Calculated properties

| Compound | Space group | Theory | Result | measured |
|---|---|---|---|---|
| InP | P42/mnm | PBEsol | minimum optical phonon frequency ω_min at the Γ point (imaginary modes negative) 18.15 cm^-1; orientation-averaged linear thermal expansion coefficient α_L(300 K) 3.857 ppm/K; mode-averaged Grüneisen parameter at T = 300 K 0.497; heat capacity C_p at 300 K 45.46 J/(mol K); S_298.15 65.88 J/(mol K) | InP (F-43m): linear thermal expansion coefficient 4.5 10⁻⁶/K (300 K), Grüneisen parameter 0.6 (high-temperature value, thermal expansion), standard entropy 59.8 J/(mol K) (298.15 K, evaluated compilation); InP (zincblende, F-43m): heat capacity 45.2 J/(mol K) (300 K, labelled c_v) |
| NiSn with Pt on 4 of 10 Ni sites | - | r²SCAN | volumetric change from elements to compound -8.31 %; formation enthalpy ΔH_f -0.446 eV/atom; ΔE vs. competing phases -0.013 eV/atom | - |